Q: What does DFT (r2SCAN) give for KYbSiS4 (space group P21, No. 4) (calculated at 600 K)?
A: The κ_L,a is 0.78 W/m-K, the b-direction phonon thermal conductivity k_ph is 0.63 W/m-K and the phonon thermal conductivity parallel to c is 0.36 W/m-K.

Q: What does r2SCAN+rVV10 give for R-3m RbLaO2(10-14) on Fm-3m RbH(100)?
A: The work of separation is 0.247 J m⁻², the minimum interfacial distance is 2.89 Å and the interface dipole is 0.129 eV.

Q: What does DFT (r2SCAN) give for IrPdSi2 (space group Pmc21)?
A: The average interband ε₂ between 800 and 2500 nm is 14.

Task: estimate the r2SCAN with HSE06 band edges result for a vanadium-on-Sn substitution in orthorhombic calcium tin oxide.
Answer: ZPL (h⁺ capture at q = 0) 2.77 eV, reorganization energy for hole capture by the q = 0 defect 0.84 eV, average phonon energy for hole capture in charge state 0 76 meV, lower-bound Huang-Rhys factor for capture of a hole by the defect with charge 0 11.1, classical hole capture barrier (q = 0) 1.11 eV and PL band maximum ħω_max for radiative capture of a VBM hole in charge state 0 1.93 eV

Q: What does phonons at Γ and the response to a field (r2SCAN) give for RbLaSe4 (space group P4/nbm)?
A: The static dielectric constant ε_s (AMSET input) is 9.7 and the effective polar-mode energy E_po is 18 meV.

Task: estimate the r2SCAN+U result for LaFeWO6 (space group Pc).
Answer: splitting between the top valence band and the next same-spin band 0.00 eV

Task: estimate the DFT (PBEsol) result for Rb2MgSiS4 (space group I-42m, No. 121).
Answer: electron effective mass 0.29 mₑ

Task: estimate the hybrid DFT (HSE06) result for half-Heusler ZrCoAs.
Answer: lowest zone-center optical phonon frequency (negative if imaginary) 227.7 cm⁻¹

Q: What does r2SCAN+rVV10 give for trigonal Si3N4 (10-10) on Mo (110) (remark: this method missed its lab check)?
A: The out-of-plane high-frequency dielectric constant of the film is 4.07.

Task: estimate the DFT (r2SCAN) result for intermetallic Pd9Cu2In (space group P4/mmm, No. 123).
Answer: ω_p 4.56 eV, rms electron group velocity at E_F 3.51 ×10⁵ m/s, bulk resistivity × electron mean free path 10.6 ×10⁻¹⁶ Ω m², ω_p,min 3.96 eV, maximum plasma frequency 4.83 eV and ρ_0λ along the best axis 9.46 ×10⁻¹⁶ Ω m²

Task: estimate the DFT (LDA) result for intermetallic Co2Pt2NiAl (space group C2/m, No. 12) (120-degree spiral spin configuration).
Answer: largest local spin magnetic moment μ_spin 0.507 μ_B and energy relative to the state initialized with parallel spins 86.82 meV per Co atom

Q: What does DFT (r2SCAN) give for intermetallic Mn6Ga5Al (space group Cmmm, No. 65)?
A: The largest on-site spin moment (sphere-integrated) is 3.41 μ_B and the energy of the lowest competing magnetic order relative to the lowest altermagnetic order is -216 meV per magnetic atom.

Task: estimate the r2SCAN+D3(BJ)-ATM result for Bi substituting for Ca in LiCaAlN2 (space group P21/c) (1 in 8).
Answer: net μ_spin per cell 1 μ_B and largest local spin magnetic moment μ_spin 0.119 μ_B

As measured, unstrained BaAgP (P63/mmc) has a volume of 25.76 Å³/atom (diffraction).
Q: What does PET-MAD-S 1.6 (machine-learned potential) give for barium silver phosphide (BaAgP) (space group P-6m2, No. 187) (uniaxial [0001] strain of -4.5%)?
A: The volume is 25 A^3/atom.

Task: estimate the DFT (r2SCAN) result for a C-on-Ge substitution (site 3 of 3) in SnGe5Te6 (space group Pm, No. 6) (1 in every 10 substituted).
Answer: ΔE_sub 4.1 eV

Q: What does hybrid DFT (HSE06) give for O on C's site in C (space group Fd-3m)?
A: The defect magnetic moment μ in the q = +2 state is 0 μ_B, the defect magnetic moment μ in the q = +1 state is 1 μ_B, the defect magnetic moment μ in the q = -1 state is 1 μ_B and the defect magnetic moment μ in the q = -2 state is 0 μ_B.

Task: estimate the DFT (r2SCAN) result for Ca2CoRh2Ir2B4 (space group Fmmm).
Answer: Co 3d orbital occupancy per atom 7.9, occupied Co 3d band centre relative to E_F -1.50 eV, Rh 4d orbital occupancy per atom 8.3, occupied Rh 4d band centre relative to E_F -2.70 eV, Ir 5d orbital occupancy per atom 7.9 and occupied Ir 5d band centre relative to E_F -3.65 eV

Task: estimate the DFT (r2SCAN) result for intermetallic ThRu2Al10 (space group Cmcm, No. 63).
Answer: magnetic moment 0.0 Bohr magnetons per atom

Q: What does r2SCAN+rVV10 give for NdB6 (111) on Ni3Sn4 (001)?
A: The work of separation is 1.38 J m⁻², the minimum interfacial distance is 2.05 Å and the contact potential difference is -0.42 eV.

Q: What does DFT (r2SCAN) give for the (10-12) facet of ordered Ta0.5Nb0.5N (space group P-6m2, No. 187)?
A: The surface energy σ is 3.2 J m⁻².

Task: estimate the DFT (r2SCAN) result for RbAl(SeO4)2 (space group P-3).
Answer: calculated VBM–CBM gap 4.5 eV

Q: What does r2SCAN+rVV10 with HSE06 band edges give for an As-on-S substitution in ZrS3 (zirconium trisulphide) (space group P21/m, No. 11) (Wyckoff 2e, fractional coordinates (0.03, 0.25, 0.83), defect formation energy minimized over allowed chemical potentials)?
A: The defect formation energy E^f for a mid-gap Fermi level is 1.40 eV.

Task: estimate the DFT (r2SCAN) result for calcium iridium platinum germanide (CaIrPtGe2) (space group I-4m2, No. 119).
Answer: Re ε_r at 633 nm wavelength -0.21 and absorptive part ε_2 of the complex permittivity for 633 nm light 18

Q: What does DFT (PBEsol) give for zinc copper germanide (Zn2Cu3Ge) (space group R-3m, No. 166)?
A: The volume is 13 A^3/atom.

Q: What does r2SCAN+rVV10 give for amorphous In47Si30Sn23 oxide (remark: a learned potential made the glass)?
A: The density ρ is 5.458 g/cm^3, the Young's modulus is 96.743 GPa, the mean coordination of the cations is 5.148, the average bond distance is 2.004 Å and the energy of formation ΔE_f is -2.150 eV per atom.

Q: What does DFT (r2SCAN) give for Li5GaO4 (pentalithium gallate) (space group Pbca, No. 61) (calculated at 300 K)?
A: The κ_L,a is 6.4 W/m-K, the b-direction phonon thermal conductivity k_ph is 6.2 W/m-K and the phonon thermal conductivity parallel to c is 6.0 W/m-K.

Q: What does r2SCAN+rVV10 give for cesium scandium neptunium selenide (Cs3Sc2NpSe6) (space group C2/m, No. 12)?
A: The E above hull is 14 meV per atom, the cohesive energy is 4.49 eV per atom, the density ρ is 5.45 g/cm^3 and the ΔH_f (incl. SOC) is -1.815 eV per atom.

Q: What does HSE03 give for radium chromium sulfide (RaCrS2) (space group P4/nmm, No. 129) (ferromagnetic) (remark: doubtful)?
A: The calculated VBM–CBM gap is 0.8 eV.

Task: estimate the DFT (r2SCAN) result for Ba2Cu2P2Te2O13 (space group C2/c) (at 300 K).
Answer: median phonon group velocity (heat-carrying modes, minimum-κ direction) 1.4 km/s and median heat-carrier lifetime in the least thermally conductive direction 6.8 ps

Q: What does SOGGA give for a Sn-on-Ge substitution in Sc5Ge2Te2 (space group Cmce, No. 64) (1 in every 8 substituted)?
A: The N(E) within ~0.4 eV of E_F is 0.820 states/eV per atom.

Task: estimate the hybrid DFT (HSE06) result for titanium chromium niobium oxide (TiCr2NbO8) (space group C222, No. 21) (P = 6 GPa).
Answer: magnetic moment 0.4 Bohr magnetons per atom

Q: What does DFT (r2SCAN) give for Rb2TcH9 (space group P-62m)?
A: The calculated VBM–CBM gap is 5.3 eV.